DFT results

1. trigonal RbAgNpCl₆ (P3̄1c): r²SCAN+U volume 33.9 Å^3/atom
2. amorphous 31.1Al₂O₃–58.1SiO₂–4.1Y₂O₃–6.8SrO (mol%): a learned potential mass per unit volume 2.795 g cm⁻³, number density 73.933 atoms/nm³, cation coordination number (average) 4.437
3. C2 Ni5Ge3(110) on P-1 HfZrO4(101) [baddeleyite (-101)]: r²SCAN+rVV10 (remark: this method failed a lab check: work of separation) work per unit area to separate the interface into two free surfaces 1.40 J/m2
4. rhombohedral Na₂LiCrBr₆ (R3): r²SCAN+U+rVV10 formation energy relative to the convex hull 34 meV per atom, theoretical density 3.59 g cm⁻³
5. orthorhombic KRbGeAs₂ (Ima2): rSCAN (remark: doubtful: it includes the strain energy of another functional's geometry) enthalpy of formation -0.50 eV per atom
6. orthorhombic Ga(NH₃)F₃ (Aem2): r²SCAN+rVV10 electron effective mass along [010] 0.52 m_0, a-axis electron effective mass 0.54 m_0, electron effective mass me* along the c direction 0.54 m_0
7. stannite Cu₂FeSnS₄, manganese atom occupying a copper lattice site, site fraction 1/8: PBEsol+DMFT (remark: not the ground state) maximum PM-phase persistent d-shell moment 4.748 μB, largest instantaneous d-shell magnetic moment 4.775 μB
8. monoclinic Ca₂RhZnO₆ (C2/m), under 5 GPa: LAK maximum site-projected spin moment 1.454 μB
9. Tl2CdSnSe4 (I-42m): DFT-r2SCAN r2SCAN gap without SOC 0.96 eV; vs lab value: band gap = 1.32 eV (300 K, optical absorption)
10. monoclinic Sr₄Ag₂O₅ (C2/m), (310)-oriented surface: DFT-r2SCAN surface energy per unit area 0.57 J/m2
11. α-quartz SiO₂, magnesium atom occupying a silicon lattice site complexed with a gallium atom occupying a silicon lattice site: PBE0 (remark: Ga_Si–Mg_Si(-3) may not be converged) (3−/2−) triple acceptor level above the valence band 5.36 eV
12. Sr2PBr (R-3m), (10-17) surface: r²SCAN+rVV10 surface energy per unit area 0.55 J/m2
13. monoclinic Fr₃HBrCl (C2/m): DFT-HSE06 enthalpy of formation -1.32 eV per atom
14. monoclinic ZnIn₂Ga₂As₄Te (Cm): G₀W₀@r²SCAN, with spin-orbit coupling where it matters, averaged at 300 K, over all directions average electron effective mass me* from G0W0 0.06 m_0
15. amorphous 60Al₂O₃–40B₂O₃ (mol%): r²SCAN+rVV10 (remark: a learned potential made the glass; this method failed its lab check; its conductivities tend to be low) thermal conductivity at 100 K from Allen-Feldman theory 0.441 W/mK, thermal conductivity at 150 K from Allen-Feldman theory 0.661 W/mK, thermal conductivity at 200 K from Allen-Feldman theory 0.827 W/mK, thermal conductivity at 250 K from Allen-Feldman theory 0.950 W/mK, thermal conductivity at 400 K from Allen-Feldman theory 1.16 W/mK, thermal conductivity at 500 K from Allen-Feldman theory 1.24 W/mK
16. orthorhombic Sr₃InAs₃ (Pnma): r²SCAN+rVV10 G 26.3 GPa, E 65.3 GPa, Poisson's ratio σ 0.24, theoretical density 4.89 g cm⁻³, modulus of hydrostatic compression 41.7 GPa, A^U 0.21
17. orthorhombic TaMo₅ (Cmmm): DFT-r2SCAN worst-axis ρ0λ 8.72 ×10⁻¹⁶ Ω m²
18. triclinic FrZnVP₆O₁₈ (P1): r²SCAN+U shifted to the HSE06 gap refractive index at 589 nm in a direction 47° from the a axis 1.56, refractive index n at 31° from [010] (λ = 589 nm) 1.57, refractive index at 589 nm in a direction 43° from the a axis 1.59
19. tetragonal TaPtAl (I4mm): DFT-r2SCAN main component Vzz of the EFG tensor at Ta 13.5 ×10²¹ V/m², ηQ(Ta) 0.00, magnitude of e²qQ/h at the Ta site 1037 MHz, maximum tantalum nuclear quadrupole resonance (NQR) frequency 222 MHz, main component Vzz of the EFG tensor at Al -0.99 ×10²¹ V/m², ηQ(Al) 0.00
20. FeNi3Pd12 (P4/mmm): DFT-r2SCAN net magnetization 0.65 Bohr magnetons per atom
21. orthorhombic Y₆ZnIn₅ (Cmmm): DFT-r2SCAN enthalpy of formation -0.57 eV per atom
22. tetragonal Ba₄ZnAl (P4/mmm): PET-OMat-S (machine-learned potential) bulk modulus B 14 GPa
23. tetragonal TiMn₂Rh (P4/mmm): DFT-r2SCAN maximum atomic magnetic moment μ_max 3.59 μB, Js 0.00 T, abs((N_↑ − N_↓)/(N_↑ + N_↓)) at EF 0.00 %, lowest energy among non-FM spin configurations, referenced to FM -15 meV per magnetic atom
24. tetragonal Ba₂CuUO₆ (I4/m): r²SCAN+U net magnetization 0.00 Bohr magnetons per atom
25. trigonal NaCa₃Ta₂O₉ (P3̄m1): DFT (LDA) (remark: doubtful: it includes the strain energy of another functional's geometry) enthalpy of formation -3.04 eV per atom
26. trigonal Sc₄Al₂CN (P3̄m1): DFT-PBEsol theoretical density 3.276 g cm⁻³, average nearest-neighbor distance 2.429 angstrom, a 3.219 angstrom, lattice parameter c 14.68 angstrom, mean Al-site bond distance (CN = 12) 3.144 angstrom
27. rhombohedral FePt₂Sn₄ (R3̄m): DFT-r2SCAN mean Bader charge on iron atoms 0.32 e, mean Bader charge on platinum atoms -1.29 e, mean Bader charge on tin atoms 0.57 e
28. CaPbS2 (R-3m): r²SCAN+rVV10 G 36 GPa, E 91 GPa
29. tetragonal CaHfCu₂ (P4/mmm): DFT-r2SCAN perceptual lightness L* 76, CIELAB a* (+ red, − green) -7, CIE b* 16, C*ab 17
30. beta-SiC, nickel atom occupying a silicon lattice site: DD-RSH-CAM ZPL position for electron capture by a center of charge 0 1.49 eV, Franck-Condon shift dFC for capture of an electron by a center of charge 0 0.24 eV, mean phonon energy of the q → q − 1 electron-capture transition with q = 0 75 meV, lower bound on the HR factor for electron capture at charge 0 3.2, classical ΔEb for nonradiative electron capture at charge 0 1.62 eV, photoluminescence peak energy for radiative recombination of a conduction-band electron with the defect in charge state 0 1.25 eV
31. rhombohedral NdZnPO (R3̄m): DFT-r2SCAN main component Vzz of the EFG tensor at O -1.25 ×10²¹ V/m², ηQ(O) 0.00, magnitude of e²qQ/h at the O site 0.773 MHz, maximum oxygen nuclear quadrupole resonance (NQR) frequency 0.232 MHz
32. monoclinic Ag₂SiSe₃ (P2₁/c), selenium vacancy, crystallographic site 4e, x/a = 0.04, y/b = 0.75, z/c = 0.85: r²SCAN with HSE06 band edges (remark: further charges may be stable) ZPL position for electron capture by a center of charge +2 1.26 eV, Franck-Condon shift dFC for capture of an electron by a center of charge +2 1.06 eV, mean phonon energy of the q → q − 1 electron-capture transition with q = +2 17 meV, lower bound on the HR factor for electron capture at charge +2 63.0, classical ΔEb for nonradiative electron capture at charge +2 0.01 eV